First-principles data

Q: What does r²SCAN+U give for Pr4Ni3O10 (I4/mmm)?
A: The density is 7.38 g/cm³, the energy above competing phases is 17 meV/atom and the states at Fermi level is 0.09 per eV per atom.

Q: What does r²SCAN+U give for monoclinic FeZn2O4 (No. 15)?
A: The density is 5.61 g/cm³ and the energy above competing phases is 60 meV/atom.

Task: estimate the r²SCAN+rVV10 result for trigonal CrInF3 (No. 152).
Answer: density 4.99 g/cm³, energy above competing phases 187 meV/atom and cohesive energy 4.13 eV/atom

Q: What does r²SCAN+rVV10 give for monoclinic CuNa2F4 (No. 14)?
A: The density is 3.74 g/cm³, the energy above competing phases is -16 meV/atom and the cohesive energy is 3.96 eV/atom.

Q: What does r²SCAN give for cubic RhMnLiAs (No. 216)?
A: The density is 7.25 g/cm³, the cohesive energy is 3.77 eV/atom and the states at Fermi level is 0.36 per eV per atom.

Q: What does r²SCAN+U give for rhombohedral Mn3Ag2Cl8 (No. 166)?
A: The density is 3.59 g/cm³ and the energy above competing phases is 10 meV/atom.

Q: What does r²SCAN give for orthorhombic RhMg2SrBa (No. 59)?
A: The density is 3.73 g/cm³, the energy above competing phases is 5 meV/atom, the cohesive energy is 2.80 eV/atom and the states at Fermi level is 0.66 per eV per atom.

Task: estimate the r²SCAN result for tetragonal WCsAsO6 (No. 91).
Answer: density 6.61 g/cm³, energy above competing phases 11 meV/atom and cohesive energy 5.15 eV/atom

Task: estimate the r²SCAN result for NaPb3 (I4/mmm).
Answer: density 9.10 g/cm³, cohesive energy 2.54 eV/atom and states at Fermi level 0.41 per eV per atom

Q: What does r²SCAN+U give for KNiPO4 (Pna21)?
A: The density is 3.29 g/cm³ and the energy above competing phases is 52 meV/atom.

Task: estimate the BEEF-vdW result for CrB-type NbB.
Answer: density 7.50 g/cm³ and states at Fermi level 0.25 per eV per atom
In the lab, it shows a density of 7.6 g/cm³ (orthorhombic, theoretical density).

Task: estimate the r²SCAN+rVV10 result for rhombohedral KAsF6 (No. 148).
Answer: density 3.28 g/cm³, energy above competing phases 26 meV/atom and cohesive energy 3.82 eV/atom

Task: estimate the GGA-PBEsol result for PaS (Fm-3m).
Answer: density 10.83 g/cm³ and states at Fermi level 1.97 per eV per atom

Task: estimate the GGA-PBE result for hexagonal Li2O (No. 186).
Answer: density 1.92 g/cm³ and cohesive energy 3.84 eV/atom
Measurements on Li2O (Fm-3m) find a density of 2.013 g/cm³ (given as specific gravity) and a cohesive energy of 279.7 kcal/mol.

Q: What does r²SCAN give for Mg2CdMoO6 (R3)?
A: The density is 5.27 g/cm³, the energy above competing phases is 61 meV/atom and the cohesive energy is 5.00 eV/atom.

Task: estimate the r²SCAN+U result for rhombohedral TiKO2 (No. 166).
Answer: density 3.81 g/cm³ and energy above competing phases 5 meV/atom

Q: What does r²SCAN+rVV10 give for monoclinic MoO3 (No. 4)?
A: The density is 4.41 g/cm³, the energy above competing phases is 15 meV/atom and the cohesive energy is 5.72 eV/atom.
Experiment gives MoO3 (orthorhombic, Pnma) a density of 4.692 g/cm³. Experiment gives MoO3 (rhombic, Pnma) a cohesive energy of 5.5367 eV per atom (0 K).

Task: estimate the r²SCAN+rVV10 result for SnGeTe2 (P21/m).
Answer: density 6.11 g/cm³, energy above competing phases 48 meV/atom and cohesive energy 3.26 eV/atom

Q: What does r²SCAN give for trigonal CsCrSe2O8 (No. 147)?
A: The density is 3.99 g/cm³, the energy above competing phases is -23 meV/atom and the cohesive energy is 3.98 eV/atom.

Q: What does GGA-PBEsol give for tetragonal ZnCuHfSc (No. 99)?
A: The density is 8.58 g/cm³ and the states at Fermi level is 1.12 per eV per atom.

Task: estimate the r²SCAN+rVV10 result for SrAuCl (Pnma).
Answer: density 6.69 g/cm³, energy above competing phases 189 meV/atom and cohesive energy 4.01 eV/atom

Task: estimate the GGA-PBE result for Na2TiS3 (C2/m).
Answer: density 2.64 g/cm³ and cohesive energy 4.06 eV/atom

Q: What does GGA-PBEsol give for tetragonal LuAsO4 (No. 141)?
A: The density is 6.858 g/cm³, the mean distance to the nearest neighbour is 1.798 Å, the lattice constant a is 6.975 Å, the lattice constant c is 6.249 Å and the mean distance from the Lu site to its 8 nearest neighbours is 2.309 Å.
In the lab, LuAsO4 (I41/amd) shows a = 6.949, c = 6.23 Å (diffraction).

Q: What does r²SCAN+rVV10 give for orthorhombic KCsAsP2 (No. 69)?
A: The density is 3.11 g/cm³, the energy above competing phases is 26 meV/atom and the cohesive energy is 2.93 eV/atom.